Simulation summary

r2SCAN+rVV10 gives SnSb2SeS4 (C2/m, No. 12) (nonmagnetic calculation) a mean atomic volume of 24 Å^3/atom.

DFT-r2SCAN predicts that IrOs2O6 (P21/c, No. 14) has a mean atomic volume of 11 Å^3/atom.

DFT-PBEsol predicts that SiGe (P-6m2) has a mean atomic volume of 21 Å^3/atom.

DFT-PBEsol gives rhombohedral KNbO3 (R3m) (-1.5% biaxial strain in the (0001) plane) a mean atomic volume of 13 Å^3/atom. In the lab, unstrained KNbO3 (P4mm) shows a volume of 12.98 Å³/atom (diffraction).

DFT-r2SCAN gives Mn2RuAl2 (I4/mmm, No. 139) a mean atomic volume of 14 Å^3/atom.

r2SCAN+rVV10 gives GeAs2Te4 (R-3m) a mean atomic volume of 27 Å^3/atom.

PET-MAD-S 1.6 (machine-learned potential) gives Ga2AlN3 (I-4m2) (-1% biaxial strain in the (001) plane) a mean atomic volume of 11 Å^3/atom.

r2SCAN+rVV10 predicts that TbAgAs2 (P4/nmm) has a mean atomic volume of 20 Å^3/atom.